At the r2SCAN, harmonic level, tetragonal Be2SiON2 in I-4m2 shows a lowest zone-center optical phonon frequency from r2SCAN (imaginary modes shown as negative) of 370 cm-1, a frequency of the top phonon branch at Γ at the r2SCAN level, ignoring LO-TO splitting of 958 cm-1, a r2SCAN minimum phonon frequency ω_min over cell-doubling modes (< 0 if imaginary) of 198 cm-1, a r2SCAN most negative phonon frequency (0 if no imaginary modes) of 0 cm-1, a highest r2SCAN phonon frequency of 1095 cm-1 and a phonon DOS centroid (r2SCAN) of 628 cm-1.
At the GGA-PBEsol level, cubic BeNi in Pm-3m shows an atomic volume of 8.6 Å³ per atom.
According to r²SCAN, delafossite copper(I) aluminate in R-3m has an effective hole mass mh* along the direction of smallest mass of 1.86 mₑ, a maximum eigenvalue of the hole effective-mass tensor of 5.64 mₑ, a VB1–VB2 splitting at the VBM of 1.21 eV, a minimum energy separation to the next conduction band for states near the CBM of 4.39 eV and a minimum same-k energy spacing between the topmost valence band and the next near the valence band maximum in r²SCAN of 0.95 eV. Measurements on CuAlO2 (R-3m) find a hole mass of 0.6 m_e (delafossite 3R, single crystal, in the basal plane, 300 K, ARPES).
At the GGA-PBE level, tetragonal Hf2SiN4 in I-42d ((001)-plane biaxial strain: +2.4%) shows a theoretical minimum direct band gap of 1.767 eV.
According to HSE06@PBE, rhombohedral CaZnC2O6 in R-3 has a theoretical energy band gap of 6.21 eV.
According to r2SCAN+rVV10, Cs2O in Fm-3m has a net magnetic moment μ of 0.00 μB/atom.
At the r²SCAN level, LiNdPb6 in Fm-3m shows a formation enthalpy of -0.30 eV/atom.
According to r2SCAN+rVV10, cubic LiAg3Br4 in P-43m has a net magnetic moment μ of 0.00 μB/atom.
At the GFN1-xTB (tight binding) level, α-gallia in R-3c shows an atomic volume of 10.4 Å³ per atom. As measured, Ga2O3 (C2/m) has a volume of 10.44 Å³/atom (273 K, diffraction).
At the r²SCAN level, Sm4Mg13Ni4Cd3 in Amm2 (remark: 4f moments left out) shows a net magnetic moment μ of 0.00 μB/atom.
At the r²SCAN level, hexagonal Zr2Re3Fe in P6_3/mmc shows a formation enthalpy of -0.38 eV/atom.
At the r²SCAN level, orthorhombic KNa2BO3 in Pmmn shows a net magnetic moment μ of 0.00 μB/atom.
At the GGA-PBE level, Rb2Ni3S4 in Fmmm shows an atomic volume of 23.4 Å³ per atom.
At the GGA-PBEsol level, rhombohedral Li8SnO6 (octalithium stannate) in R-3 shows a length of lattice vector a of 5.457 Å, a unit cell dimension c of 15.28 Å, a density ρ of 3.418 g/cm^3 and an average nearest-neighbor distance of 1.923 Å. As measured, it has a = 5.461, c = 15.278 Å (neutron diffraction).
According to r²SCAN, tetragonal GaAsO4 (gallium(III) arsenate) in I-42m has a formation enthalpy of -1.53 eV/atom. As measured, GaAsO4 (P3121) has a formation enthalpy of -240.6 kcal/mol (298 K).
At the r²SCAN level, tetragonal ordered AlSb0.5As0.5 in P-4m2 shows a hole effective mass mh* harmonically averaged over directions of 0.221 mₑ.
At the DFT-LDA level, the (10-10) facet of sudburyite (palladium monoantimonide) in P6_3/mmc (slab thickness = 14.1 Å) shows a surface energy σ of 0.95 J m⁻².
At the r²SCAN level, tetragonal Cs2ZnSnSe4 in I-42m shows a bulk elastic modulus of 22 GPa.
According to r²SCAN, orthorhombic MnNi4P in Cmcm has an atomic volume of 11.2 Å³ per atom.
According to GGA-PBE, Th3Ga4 in Immm has an atomic volume of 24.5 Å³ per atom.
According to r²SCAN, tetragonal Ta5Ge4 in I4/m has a density ρ of 11.79 g/cm^3, an E_coh of 6.25 eV/atom and a Fermi-level density of states of 0.633 per eV per atom.
According to r²SCAN, tetragonal RhPt3Zn4 in P4/mmm has a density ρ of 14.18 g/cm^3, a decomposition energy ΔEd (compound minus competing phases) of 32 meV/atom, an E_coh of 4.12 eV/atom and a Fermi-level density of states of 0.24 per eV per atom.
At the GGA-PBEsol level, monoclinic AlIn2P2As in Cm shows a formation enthalpy of -0.30 eV/atom.
At the GGA-PBE level, cubic LuTl3 in Pm-3m shows a formation enthalpy of -0.11 eV/atom.
At the PET-OMAD, quasi-harmonic to first order (on a structure that the potential relaxed and DFT didn't) level, cubic NbIrGe in F-43m shows a direction-averaged linear CTE at 300 K (MLIP) of 7.4 ppm/°C, an average linear CTE (300–1000 K, MLIP) of 7.8 ppm/°C, an average Grüneisen parameter at 300 K from a machine-learning potential of 1.86, a MLIP-predicted coefficient of thermal expansion αa at 300 K of 7.4 ppm/°C, a b-axis CTE at 300 K (ML potential) of 7.4 ppm/°C and a coefficient of linear thermal expansion parallel to c at 300 K (machine learning force field) of 7.4 ppm/°C.
At the r2SCAN, from the Fermi surface level, tetragonal Zr5Si3 in I4/mcm shows a direction-averaged plasma frequency of 2.60 eV.
According to anisotropic Eliashberg theory in r2SCAN, hexagonal ZrBeSi in P6_3/mmc has a Tc within anisotropic Migdal-Eliashberg theory at the r2SCAN level of 0.0 K.
At the DFT-LDA level, rocksalt tantalum(IV) carbide ((001)-plane biaxial strain: +0.8%) shows a min. optical phonon freq. at Γ (imag. as negative) of 540.1 cm-1.
According to PW91, T2-MgAl2C2 has a theoretical minimum direct band gap of 2.985 eV.
At the HSEsol level, zircon-type LuPO4 in I41/amd shows a theoretical energy band gap of 7.86 eV. Experimentally, LuPO4 (I41/amd) has an optical gap of 8.6 eV (host exciton creation energy).
According to PET-OMat-S+D3(BJ) (machine-learned potential), a sheet of InGaSe2 in Cm (3 layers) has a cleavage energy of 0.32 J m⁻².
At the PET-OMAD-S (machine-learned potential) level, hexagonal titanium diboride (pressure: 7.5 GPa) shows a bulk elastic modulus of 271 GPa. Experiment gives TiB2 (P6/mmm) a bulk modulus of 260 GPa (powder, high-pressure X-ray diffraction).